formula  space group  system  functional  remark  room-temperature resistivity [μΩ·cm]  experiment
Ni3PdSi4  P2_1/m  -  DFT-r2SCAN  -  14  -
AuNiTe2  R-3m  cell parameters taken from AgNiTe2  DFT-PBEsol  -  22  -
Ti4GeC3 MAX phase  -  -  DFT-r2SCAN  -  20  -
CoPtW2P4  P-3m1  -  DFT-r2SCAN  -  38  -
La3Te2S  P-3m1  -  PBEsol + SOC  -  35  -
NdNiP  P6_3/mmc  -  DFT-r2SCAN  -  49  -
Hf3VCN2  I4mm  -  DFT-r2SCAN  -  87  -
YCu3Ga2  Cmmm  cell parameters taken from YCu3Al2  DFT-PBEsol  -  13  -
Ba2AlSi  Amm2  -  DFT-r2SCAN  doubtful  209  -
Y2NiGaGe5  Amm2  -  DFT-r2SCAN  -  45  -
YRhGa  Pnma  -  DFT-r2SCAN  -  48  -
Sc3LiIn3Si2  P-62m  -  DFT-PBEsol  -  38  -
CuAuSn  I4/mmm  -  PBEsol + SOC  -  11  -
WRu3  P-6m2  -  PBEsol + SOC  -  17  -
SrIrGe3  I4mm  cell parameters taken from SrNiGe3  DFT-r2SCAN  -  23  -
9R copper  -  -  DFT-r2SCAN  -  2  Cu (fcc, Fm-3m): resistivity 1.7 μΩ cm (293 K)
BaZn2Ge2  Fmmm  -  DFT-PBEsol  doubtful: it relaxed to a cell whose proportions differ from the given one's by over 8%  39  -
Ni8Ir  I4/mmm  -  DFT-PBEsol  -  6  -
TiWN  Imma  -  DFT-PBEsol  -  28  -
Y3GeS2  P-3m1  -  DFT-r2SCAN  -  36  -
NbAu  Pmma  cell parameters taken from NbPt  DFT-PBEsol  -  13  -
TiV5C6  C2/m  -  DFT-r2SCAN  -  45  -
RhIrAl2  Fm-3m  -  PBEsol + SOC  -  6  -
CaRhZn2  R3m  -  DFT-PBEsol  -  28  -
ScCo2Si2  I4/mmm  -  DFT-r2SCAN  -  14  -
ordered Hf0.5Zr0.5Al2  F-43m  -  DFT-r2SCAN  -  31  -
TaB3  C2/m  cell parameters taken from VB3  DFT-r2SCAN  -  7  -
Pt2In3  P-3m1  -  PBEsol + SOC  -  11  -
Sc3NiC4  Immm  -  DFT-r2SCAN  -  35  -
TaIrZn  Imm2  -  DFT-PBEsol  -  44  -
NbO  Pm-3m  -  DFT-PBEsol  -  15  resistivity 21 μΩ cm (295 K)
monoclinic Pt3Si  -  -  DFT-r2SCAN  -  28  -